PET-OMAD-S (machine-learned potential) predicts that BAl3PSb3 (R3m) has a c<sub>44</sub> of 25.16 GPa, a ν<sub>VRH</sub> of 0.371, a calculated Vickers hardness (empirical relation) of 2.486 GPa, a longitudinal sound speed in the polycrystalline material of 4.400 km s⁻¹, a v<sub>t</sub> (polycrystal) of 1.995 km s⁻¹ and an elastic-constant Debye temperature T<sub>D</sub> of 230.6 K.

r2SCAN meta-GGA gives cubic Al<sub>2</sub>Ni<sub>6</sub>Er<sub>3</sub> (Im-3m) an electronic DOS at the Fermi energy of 0.51 per eV per atom.

HSE06 hybrid DFT gives Tb2SnTe (R-3m) an average volume per atom of 30 Å³ per atom.

HSE06 hybrid DFT gives orthorhombic Zr<sub>3</sub>SiP (Cmcm) an average volume per atom of 20 Å³ per atom.

r2SCAN meta-GGA gives tetragonal InIr<sub>4</sub>La<sub>2</sub>Ge<sub>3</sub> (P-4m2) an elastic stiffness constant C<sub>11</sub> of 195 GPa, an elastic stiffness constant C<sub>12</sub> of 136 GPa, an elastic stiffness constant C<sub>13</sub> of 126 GPa, an elastic stiffness constant C<sub>33</sub> of 215 GPa, an elastic stiffness constant C<sub>44</sub> of 56.8 GPa and an elastic stiffness constant C<sub>66</sub> of 49.3 GPa.

r2SCAN meta-GGA predicts that rhombohedral Zr<sub>5</sub>Hf<sub>3</sub>N<sub>8</sub> (R-3m) has an electronic DOS at the Fermi energy of 0.30 per eV per atom.

DFT (PBEsol) gives orthorhombic AuZnRhSc (Pmmm) a ν<sub>VRH</sub> of 0.356, a longitudinal sound speed in the polycrystalline material of 4.442 km s⁻¹, a v<sub>t</sub> (polycrystal) of 2.097 km s⁻¹ and an elastic-constant Debye temperature T<sub>D</sub> of 281.3 K.

r2SCAN+rVV10 shifted to the HSE06 gap predicts that C8H8O4W (Aea2) has a refractive index at 589 nm for light polarized along a of 1.98, a refractive index n along [010] at λ = 589 nm of 2.05 and a refractive index n in the crystallographic c direction at λ = 589 nm of 2.14.

rVV10 gives monoclinic HgLiBr<sub>3</sub> (C2/m) a lowest zone-center optical phonon frequency (negative if imaginary) of 14.37 cm-1.

r2SCAN+U predicts that orthorhombic CrCeS<sub>3</sub> (Pnma) (remark: without LO-TO splitting) has a highest-frequency Γ mode without LO–TO splitting of 374 cm-1.

rVV10 predicts that trigonal Zr<sub>2</sub>SnS<sub>3</sub>Se<sub>3</sub> (P3m1) has a lowest zone-center optical phonon frequency (negative if imaginary) of 20.11 cm-1.

r2SCAN meta-GGA gives trigonal Pd<sub>2</sub>CoO<sub>2</sub> (P-3m1) a D<sub>calc</sub> of 8.85 g cm⁻³, a crystal binding energy relative to isolated atoms of 4.42 eV/atom and a density of states at the Fermi level of 0.366 per eV per atom.

HSE06 hybrid DFT gives S at the O position (S<sub>O</sub>) in bixbyite indium oxide (remark: further charges may be stable) a trap level E<sub>t</sub> − E<sub>v</sub> (4+/2+) of 1.14 eV, a trap depth E<sub>c</sub> − E<sub>t</sub> (4+/2+) of 1.45 eV, a trap level E<sub>t</sub> − E<sub>v</sub> (2+/0) of 1.54 eV and a trap depth E<sub>c</sub> − E<sub>t</sub> (2+/0) of 1.06 eV.

r2SCAN meta-GGA gives orthorhombic Al<sub>4</sub>NiRhRu<sub>2</sub> (Pmm2) (ε_[100] = -2%, uniaxial) (remark: doubtful: the average over energy may be far from the value at the Fermi level itself, and can even change the other way) a D(E) averaged from about 0.2 eV below to about 0.2 eV above E<sub>F</sub> of 0.208 states/eV per atom.

r2SCAN meta-GGA predicts that orthorhombic InCu<sub>2</sub>Ba<sub>6</sub> (Immm) has a Bader volume averaged over Ba sites of 39.0 Å³, a Bader volume averaged over Cu sites of 36.3 Å³ and a Bader volume averaged over In sites of 62.2 Å³.

r2SCAN meta-GGA gives orthorhombic In<sub>4</sub>AuCa (Cmcm) a V<sub>zz</sub> at the Ca nucleus of 1.92 ×10²¹ V/m², a η<sub>Q</sub>(Ca) of 0.36, a magnitude of e²qQ/h at the Ca site of 1.89 MHz and a highest NQR transition frequency for Ca of 0.400 MHz.

r2SCAN+rVV10 gives tetragonal Pd<sub>2</sub>SeBr<sub>2</sub> (I4<sub>1</sub>/amd) a closest Pd–Se contact distance of 2.40 Å and a closest Pd–Br contact distance of 2.47 Å.

HSE12 gives monoclinic Hg<sub>3</sub>Au<sub>2</sub>Y<sub>2</sub> (C2/m) a D(E) averaged from about 0.4 eV below to about 0.4 eV above E<sub>F</sub> of 0.430 states/eV per atom.

r2SCAN meta-GGA predicts that CdTe (cadmium telluride) (+3% shear, axes [001] and [110]) (remark: without LO-TO splitting) has a highest-frequency Γ mode without LO–TO splitting of 137 cm-1. Experiment gives unstrained CdTe (F-43m) a highest zone-centre phonon of 141 cm⁻¹ (Raman scattering).

PET-MAD-S 1.6 (machine-learned potential) gives the (100) surface of Cs2SnCl2At2 (I4/mmm) (8.3 Å film) an E<sub>surf</sub> of 0.2 J/m2.

r2SCAN meta-GGA gives monoclinic Ag<sub>3</sub>GeP<sub>7</sub> (P2<sub>1</sub>/m) (at 600 kelvin) a size of cubic forces relative to harmonic forces in per cent for classical thermal motion of 25, a percent of heat-carrying phonon scattering due to four-phonon processes of 17 and a percent of lattice heat conduction due to interband phonon tunneling of 17.

r2SCAN meta-GGA predicts that CuAgAu4 (Cmmm) has a formation energy per atom of 0.0 eV/atom.

HSE06 hybrid DFT gives monoclinic Co<sub>3</sub>K<sub>4</sub>F<sub>12</sub> (C2/m) a computed minimum direct band gap of 3.83 eV.

r2SCAN meta-GGA predicts that cubic Zn<sub>3</sub>Mo<sub>3</sub>C (Fd-3m) has a shear modulus of 133 GPa, a Young modulus of 334 GPa, a Poisson's ratio (μ) of 0.25, a D<sub>calc</sub> of 9.10 g cm⁻³, a bulk modulus B of 224 GPa and a universal anisotropy index A^U of 0.00.

r2SCAN meta-GGA gives the (001) surface of CaZn2Ga (Pnma) (remark: on (001), next to Ca, Ga and Zn) a r2SCAN N<sub>2</sub>(g) dissociative chemisorption barrier of 1.18 eV, a dissociation barrier of adsorbed N<sub>2</sub> (r2SCAN) of 1.46 eV, an energy of the N<sub>2</sub> dissociation transition state with the r2SCAN functional of 1.179 eV and an E<sub>FS</sub>(N<sub>2</sub> dissociation, adjacent fragments, r²SCAN) of 0.42 eV.

r2SCAN meta-GGA gives the (011) surface of Tm6Ni2Ga (Immm) (ending in half a plane of Ga over Tm) a direction-averaged surface stress (tensile positive) of 0.8 N/m.

r2SCAN+U gives Zr11VO24 (P1) a V<sub>zz</sub> at the V nucleus of 9.62 ×10²¹ V/m², a η<sub>Q</sub>(V) of 0.28, a magnitude of e²qQ/h at the V site of 12.1 MHz and a highest NQR transition frequency for V of 2.57 MHz.

r2SCAN+U predicts that orthorhombic Mn<sub>2</sub>Y<sub>2</sub>O<sub>5</sub> (Pnnm) has a computed minimum direct band gap of 1.92 eV.

r2SCAN+rVV10 gives δ-germanium disulfide (I4<sub>1</sub>/acd) a F<sub>vib</sub> including zero-point energy at 50 K of 44 meV per atom, a F<sub>vib</sub> including zero-point energy at 100 K of 40 meV per atom, a F<sub>vib</sub> including zero-point energy at 200 K of 25 meV per atom, a F<sub>vib</sub> including zero-point energy at 298 K of -1 meV per atom, a F<sub>vib</sub> including zero-point energy at 600 K of -118 meV per atom and a F<sub>vib</sub> including zero-point energy at 1000 K of -332 meV per atom.

r2SCAN+U predicts that orthorhombic U<sub>2</sub>O<sub>2</sub>Cl<sub>4</sub>F (Cmmm) has a mean net atomic charge of U from Bader analysis of 2.73 e, a mean net atomic charge of O from Bader analysis of -1.11 e, a mean net atomic charge of Cl from Bader analysis of -0.62 e and a mean net atomic charge of F from Bader analysis of -0.75 e.

r2SCAN meta-GGA gives hexagonal SnZr<sub>3</sub>C<sub>2</sub> (P6<sub>3</sub>/mmc) a formation energy per atom of -1.0 eV/atom.

r2SCAN meta-GGA gives HfTi2Pd2 (I4/mmm) a local magnetic moment on Hf of 0.19 μB.